Be$_{2}$N$_{2}$Ra (I4/mcm)
functional: DFT-r2SCAN
calculated E$_{g}$^dir (with SOC): 1.11 eV

O$_{5}$Sc$_{2}$Sr$_{3}$Te (P4/mmm)
functional: DFT-r2SCAN
calculated E$_{g}$^dir (with SOC): 2.67 eV

CaSr$_{2}$Te$_{3}$ (P$\bar{3}$m1)
functional: r2SCAN+rVV10
calculated E$_{g}$^dir (with SOC): 2.64 eV

AgBr$_{6}$CsI$_{2}$ (P1)
functional: r2SCAN+rVV10
calculated E$_{g}$^dir (with SOC): 1.30 eV

CsO$_{2}$Tl (R$\bar{3}$m)
functional: DFT-r2SCAN
calculated E$_{g}$^dir (with SOC): 1.52 eV

Na2ScGaI6 (R3)
functional: r2SCAN+rVV10
calculated E$_{g}$^dir (with SOC): 2.03 eV

TlSb4F13 (I-4)
functional: DFT-r2SCAN
calculated E$_{g}$^dir (with SOC): 5.37 eV

BiIn$_{2}$Se$_{4}$ (P4/nnc)
functional: r2SCAN+rVV10
calculated E$_{g}$^dir (with SOC): 1.70 eV

rubidium iodate (R3m)
functional: DFT-r2SCAN
calculated E$_{g}$^dir (with SOC): 3.01 eV
expt.: band gap = 4.0 eV (powder)

Cl$_{8}$KPb$_{2}$Tl (P2/m)
functional: r2SCAN+rVV10
calculated E$_{g}$^dir (with SOC): 1.81 eV

Sr2CaWO6 (I4/m)
functional: DFT-r2SCAN
calculated E$_{g}$^dir (with SOC): 3.55 eV
expt.: Sr2CaWO6 (double perovskite, P21/c): band gap = 3.51 eV (powder, optical gap quoted from earlier work)

C10H24Ga2I6P2 (P-1)
functional: r2SCAN+rVV10
calculated E$_{g}$^dir (with SOC): 3.45 eV

C$_{13}$H$_{17}$Cl$_{2}$N$_{5}$O$_{2}$Pt (P$\bar{1}$)
functional: r2SCAN+rVV10
calculated E$_{g}$^dir (with SOC): 1.55 eV

NaSb (P2$_{1}$/c)
functional: r2SCAN+rVV10
calculated E$_{g}$^dir (with SOC): 0.86 eV
expt.: band gap = 0.82 eV

BiBrO$_{2}$Ra (Cmcm)
functional: r2SCAN+rVV10
calculated E$_{g}$^dir (with SOC): 3.18 eV

AgBr$_{6}$RbSn$_{2}$ (R3)
functional: r2SCAN+rVV10
calculated E$_{g}$^dir (with SOC): 2.07 eV